At the DFT-r2SCAN level, AgAuZn6 (R-3) shows a colour CIELAB (L*) of 86, a colour CIELAB (a*) of -2, a colour CIELAB (b*) of -2 and a colour CIELAB (C*) of 3.

At the DFT-r2SCAN level, the inner-shell 1s electrons of N atoms in θ-TaN (No. 187) (reference: TiN, in space group 225) shows a binding energy from the Fermi level of 397.95 eV, a binding energy shift of 0.78 eV, an initial state part of the shift of 0.36 eV and a screening part of the shift of 0.42 eV.

According to DFT (LDA), CuNi4Zr (No. 216) has a density of states within about 0.4 eV of the Fermi level of 0.732 states/eV per atom.

At the r2SCAN+rVV10 level, RbFrH2 (No. 123) shows an electron density of states mass of 0.80 m_e, an effective density of conduction states at 300 K of 1.8e+19 per cm³, a distance to the next conduction band of 0.50 eV, a hole mass of 0.68 m_e, a hole density of states mass of 1.1 m_e and an effective density of valence states at 300 K of 3e+19 per cm³.

According to r2SCAN+rVV10, C10H9Cl2N3O5 (No. 2) has a distance to the next valence band of 0.12 eV.

At the DFT-r2SCAN level, IrRuScY (No. 216) shows a formation energy of -0.71 eV/atom.

At the r2SCAN+SOC level, electrons in Cu2ZrTeS2 (C2/m) (remark: The undoped crystal's own electrons and holes change the coefficient by 10 μV/K or more up to 10¹⁸ per cm³ at 300 K, up to 10¹⁹ at 600 K and up to 10²⁰ at 900 K, and the second set's often at heavier doping and lower temperature too. Those values, of which some even have their sign reversed, hang on the gap, and on giving electrons and holes the same relaxation time. r2SCAN usually makes a gap too narrow. HSE06 gives these bands a gap of 0.65 eV) shows a Seebeck coefficient at 600 K (doping 1e+18 per cm³) of 114 μV/K, a Seebeck coefficient at 600 K (doping 1e+19 per cm³) of -162 μV/K, a Seebeck coefficient at 600 K (doping 1e+20 per cm³) of -190 μV/K and a Seebeck coefficient at 600 K (doping 1e+21 per cm³) of -38 μV/K.

According to r2SCAN+rVV10, Bi4PtNi (No. 10) has an absorption of a small sphere in water (400 to 700 nm) of 14 μm²/μm³ and an absorption of a small sphere in water (700 to 1350 nm) of 4.4 μm²/μm³.

According to DFT-r2SCAN, LiLaTiO4 (P4/nmm) has a mean longitudinal polar phonon of 76 meV.

At the DFT-r2SCAN level, Al5PdFe4 (No. 123) (remark: metallic, and in good metals electrons carry most of the heat) shows a bulk over shear modulus of 1.48, a longitudinal sound speed of 6.23 km/s, a transverse sound speed of 3.71 km/s, a mean sound speed of 4.11 km/s, a Debye temperature of 525 K and a minimum lattice thermal conductivity of 1.4 W/(m K).

At the DFT-r2SCAN level, Pt4Fe5 (No. 139) shows a reflectance (450 nm) of 58 %, a reflectance (550 nm) of 60 %, a reflectance (633 nm) of 62 % and a reflectance (650 nm) of 61 %.

According to DFT-r2SCAN, Li2SrPH (Cmcm) has an electron mass (along a) of 0.64 m_e, an electron mass (along c) of 0.80 m_e and an electron mass (along b) of 1.6 m_e.

At the SevenNet-l3i5 (machine-learned potential) level, BiNi6Sc (No. 123) shows a bulk modulus of 147 GPa.

At the DFT-r2SCAN level, Dy4GaSbS9 (Aea2) shows a mean Bader charge (Dy) of 1.98 e, a mean Bader charge (Ga) of 1.34 e, a mean Bader charge (Sb) of 1.24 e and a mean Bader charge (S) of -1.17 e.

According to r2SCAN+SOC, holes in BaSb (P-62m) (remark: The undoped crystal's own electrons and holes change the coefficient by 10 μV/K or more up to 10¹⁹ per cm³ at 600 K and up to 10²⁰ at 900 K, and the second set's often at heavier doping and lower temperature too. Those values, of which some even have their sign reversed, hang on the gap, and on giving electrons and holes the same relaxation time. r2SCAN usually makes a gap too narrow. HSE06 gives these bands a gap of 0.50 eV) has a Seebeck coefficient at 300 K (doping 1e+18 per cm³) of 422 μV/K, a Seebeck coefficient at 300 K (doping 1e+19 per cm³) of 239 μV/K and a Seebeck coefficient at 300 K (doping 1e+20 per cm³) of 87 μV/K.

At the PET-OMat-S (machine-learned potential) level, GaIn4Sb5 (No. 44) shows a formation energy of -0.11 eV/atom.

At the DFT-r2SCAN level, SrZn(OH)4·H2O (No. 2) shows a static dielectric constant of 6.2.

According to DFT-r2SCAN, Sc3MgHf2 (P4/mmm) has a unscreened plasma energy of free electrons of 2.97 eV, a least unscreened plasma energy over polarisations of 1.66 eV, a lowest plasmon of 14.28 eV, a plasmonic quality −ε1/ε2 at 633 nm of 0.15, a sunlight absorbed by an opaque piece of 40 % and a daylight through a 10 nm film of 28 %.

According to r2SCAN+rVV10, 119Sn Mössbauer spectroscopy of SnBeAg2Se4 (No. 121) has an isomer shift against CaSnO3 or SnO2 (Sn) of 1.70 mm/s, a quadrupole splitting (Sn) of -0.40 mm/s, a field gradient Vzz (Sn) of 4.77 ×10²¹ V/m² and a field gradient's asymmetry (Sn) of 0.00.

At the DFT-r2SCAN level, orthorhombic InGdO3 (at 300 K) shows a cubic forces at classical thermal displacements percent of harmonic of 16, a four phonon percent of heat carrying phonons scattering of 26 and a tunnelling percent of conductivity of 32.

At the r2SCAN+rVV10 level, amorphous Ta75Ba13Ge12 oxide (remark: a learned potential made the glass; this method failed its lab check; its conductivities tend to be low) shows a Allen-Feldman thermal conductivity at 300 K of 0.598 W/(m K) and a thermal diffusivity at 300 K of 0.280 mm²/s.

At the DFT-HSE06 level, Al3Co4Ni2 (No. 164) shows a formation energy of -0.29 eV/atom.

At the DFT-r2SCAN level, ZnNi4Co (No. 123) shows a volume of 10.9 Å³/atom.

According to DFT-HSE06, NbIr (P4/mmm) has a volume of 15.6 Å³/atom. When it is measured, the volume is 15.66 Å³/atom (diffraction).

At the r2SCAN+SOC level, Ag2SrSi2 (No. 139) (remark: The undoped crystal's own electrons and holes change the coefficient by 10 μV/K or more up to 10²⁰ per cm³ at 300 K, up to 10²¹ at 600 K and up to 10²¹ at 900 K, and the second set's often at heavier doping and lower temperature too. Those values hang on the overlap, and on giving electrons and holes the same relaxation time. r2SCAN can close a real gap) shows a undoped conductivity over relaxation time (300 K) of 580 ×10¹⁸ per Ω m s, a undoped conductivity over relaxation time (600 K) of 580 ×10¹⁸ per Ω m s and a undoped conductivity over relaxation time (900 K) of 580 ×10¹⁸ per Ω m s.

According to DFT-r2SCAN, CuB2O4 (No. 122) has a Curie Weiss temperature of -10 K.

At the r2SCAN+SOC level, holes in SrCaLaSbO6 (Pc) (remark: The holes are so heavy that they may hop rather than move in bands, which the calculation assumes) shows a highest power factor over relaxation time (300 K) of 11 ×10¹⁰ W/(m K² s), a highest power factor over relaxation time (600 K) of 13 ×10¹⁰ W/(m K² s) and a highest power factor over relaxation time (900 K) of 13 ×10¹⁰ W/(m K² s).

According to RPBE, cubanite (CuFe2S3) (Pnma) has an isotropic shear modulus of 22.9 GPa, an isotropic Young's modulus of 60.6 GPa, an isotropic Poisson's ratio of 0.323, an elastic constant C11 of 97.5 GPa, an elastic constant C12 of 38.5 GPa and an elastic constant C13 of 37.7 GPa.

At the r2SCAN with HSE06 band edges level, Li at the Zn position in Zn4CdSe5 (No. 160) (site 3a at 0 0 0.4) shows a transition level above valence band (0/-1) of 0.12 eV and a transition level below conduction band (0/-1) of 1.79 eV.

According to DFT-r2SCAN, Ba3Au4 (Immm) has a states at the Fermi level per eV per atom of its element (Ba 5d) of 0.90 and a states at the Fermi level per eV per atom of its element (Au 5d) of 0.039.

At the r2SCAN+U level, Mn4Cu3GdO12 (No. 204) shows a site moments (Gd) of -6.92 μB, a site moments (Cu) of -0.67 μB, a site moments (Mn) of 2.88 μB and a site moments (O) of -0.09 μB.

According to AM05, CrLiGe2O6 (No. 14) has a lattice constant a of 9.590 Å, a lattice constant b of 8.705 Å, a lattice constant c of 5.340 Å and a cell angle β of 102.98 degrees. Experiment gives it a = 9.792, b = 8.715, c = 5.335 Å (monoclinic pyroxene, low-temperature, 2 K, neutron powder diffraction, on the paper's own axes).